DFT results

Crystal  Symmetry  System  Method  Result  measured
Co1 H6 K2 O8 P2  C2/m, no. 12  N_O (2-fold site), 1 out of 16  HISS  calculated largest energy gap near the Fermi level 3.479 eV; calculated energy of the lowest unoccupied state relative to the highest occupied state 3.479 eV; net magnetic moment of the simulation cell (spin only) 5 μ_B; maximum local spin moment 2.744 μ_B  -
As4 Ga3 In3 P2  P3m1, no. 156  Hg_In (next to 4 P), 1 out of 9  HSE06  calculated largest energy gap near the Fermi level 0.705 eV; calculated energy of the lowest unoccupied state relative to the highest occupied state 0.000 eV  -
chalcopyrite CuBS₂  -  -  HISS  calculated largest energy gap near the Fermi level 3.205 eV; calculated energy of the lowest unoccupied state relative to the highest occupied state 3.205 eV  optical gap 3.61 eV (at an unstated temperature, by diffuse reflectance, on a powder)
Cl1 La1 Nb2 O7 Rb2  P4/mmm, no. 123  N_O (6-fold site), x_N = 14.3%  B3LYP  calculated largest energy gap near the Fermi level 0.484 eV; net magnetic moment of the simulation cell (spin only) 1 μ_B  -
copper tin chloride (Cu₂SnCl₆)  -  Va_Cu⁰ in a sheet, 36-atom simulation cell  HSE06  calculated largest energy gap near the Fermi level 1.658 eV; calculated energy of the lowest unoccupied state relative to the highest occupied state 0.071 eV; net magnetic moment of the simulation cell (spin only) 1 μ_B; maximum local spin moment 0.318 μ_B  -
manganese aluminum germanide (MnAlGe)  Pnma, no. 62  -  HSE06  calculated largest energy gap near the Fermi level 1.683 eV; calculated energy of the lowest unoccupied state relative to the highest occupied state 1.683 eV  MnAlGe (P4/nmm): band gap 0 eV (metallic, no gap)
As1 Cl1 Se1  -  nanosheet  HSE06  calculated largest energy gap near the Fermi level 2.238 eV; calculated energy of the lowest unoccupied state relative to the highest occupied state 2.238 eV  -
SrMoO4  P21/c  Ta substituting for Mo, 1 in 4  MS-B86bl  calculated largest energy gap near the Fermi level 2.933 eV; calculated energy of the lowest unoccupied state relative to the highest occupied state 1.172 eV  -